Computed values

formula; symmetry; system; measured; functional; remark; result
ZrNbCN; P4mm; +3% uniaxial strain along [001], other dimensions held; -; MACE-MPA-0 (machine-learned potential); -; "ΔE vs. the undeformed cell 14.31 meV/atom; uniaxial stress (tension positive) 11.72 GPa"
AuWTi₂; Fm-3m; -; -; DFT-r2SCAN; -; formation energy -0.17 eV atom⁻¹
marcasite-type ruthenium diphosphide; Pnnm; -; -; PET-OMAD-S (machine-learned potential); without LO-TO splitting; ω_max(Γ) 508 1/cm
GaAs with 45% GaSb, doped with 10^19.62 cm⁻³ Be, grown at 700 °C with anion share 0.59; -; -; -; r2SCAN; -; "base-10 logarithm of the hole concentration per cm³ 19.62; log₁₀ of the solubility C_sol in cm⁻³ 20.55; supersaturation (μ − μ_sat) -0.477 eV"
Ca₂SiB₂O₇; P2₁; -; -; DFT-HSE06; -; "computed lowest direct bandgap 7.64 eV; theoretical density 3.31 g/cm³; ΔE vs. competing phases 44 meV/atom"
TlTh₂La₂Sb₃; P4/mmm; -; -; r2SCAN+rVV10; -; volume per atom 33.3 Å³/atom
Hf₂NS; P6₃/mmc; -; -; DFT-PBEsol; -; formation energy -1.66 eV atom⁻¹
Ir₅FeMg₂B₂; P4/mbm; -; -; DFT-r2SCAN; -; "theoretical density 14.07 g/cm³; ΔE vs. competing phases -53 meV/atom; atomization energy per atom 6.10 eV atom⁻¹; electronic density of states at the Fermi level N(EF) 0.27 per eV per atom"
Cs2SnBr5Cl; I4mm; -; -; DFT-PBEsol; -; "relative permittivity εr (electronic contribution, averaged over directions) 3.512; long-wavelength index of refraction (isotropic average) 1.874"
V₇B₆S₆; R-3; -; -; DFT-PBE; -; total magnetic moment per atom 0.10 Bohr magnetons per atom
MoVTaP₃; P-6; -; -; DFT-PBEsol; -; "lowest zone-centre optic mode frequency (negative when imaginary) 174.4 1/cm; basal-plane ρe-ph at 300 K 22.45 uOhm cm; ρph(300 K) along c 16.59 uOhm cm; electronic mean free path at T = 300 K 8.152 nm"
HgPb₂O₂F₂; C2/m; -; -; r2SCAN, of the electrons alone, at long wavelengths; -; "birefringence δ 0.171; RI 2.050"
Pb₄OSe₃; P2₁/m; -; -; r2SCAN+rVV10; -; "theoretical density 8.21 g/cm³; ΔE vs. competing phases 54 meV/atom; atomization energy per atom 3.69 eV atom⁻¹"
NiWB₂; Pnma; element: Ni; -; PBEsol, harmonic; -; PBEsol rms displacement of Ni along one axis at 298 K 0.055 angstrom
La₂BaS₄; Cmcm; -; -; DFT-r2SCAN; -; total magnetic moment per atom 0.00 Bohr magnetons per atom
CaLiN; P4/nmm; -; -; DFT-r2SCAN; -; bulk modulus B0 86 GPa
TaTl₃S₄; I-43m; -; band gap = 2.7 eV (optical absorption edge); DFT-HSE06; -; computed lowest direct bandgap 3.37 eV
Rb₂Te₂Br; I4/mmm; -; -; DFT-PBEsol; -; volume per atom 37.3 Å³/atom
SnZnPb₃Ge₄O₁₄; P1; -; -; a hybrid's calculation of manganese's light (HSE06 ΔSCF on r2SCAN+U's structure, scaled to measurement); -; Mn²⁺ emission energy 1.67 eV
C15b Laves phase Ni₄MgCa; -; -; -; DFT-r2SCAN; -; "theoretical density 5.93 g/cm³; ΔE vs. competing phases 7 meV/atom; atomization energy per atom 3.86 eV atom⁻¹; electronic density of states at the Fermi level N(EF) 0.71 per eV per atom"
BAs₂O₄F; P1; -; -; DFT-PBE; -; computed lowest direct bandgap 4.58 eV
Zr2Pt2InSb; I-42d; -; -; DFT-PBE; -; "theoretical density 10.18 g/cm³; ΔE vs. competing phases -121 meV/atom; atomization energy per atom 5.70 eV atom⁻¹"
GaN (gallium nitride); -; P = 8 GPa; GaN (wurtzite, P63mc) at ambient pressure: band gap = 3.4 eV (at Γ); GW (G0W0 from PBE); -; computed VBM–CBM gap 3.41 eV
MgSrSi; P-6m2; -; -; DFT-r2SCAN; -; lowest zone-centre optic mode frequency (negative when imaginary) 102.1 1/cm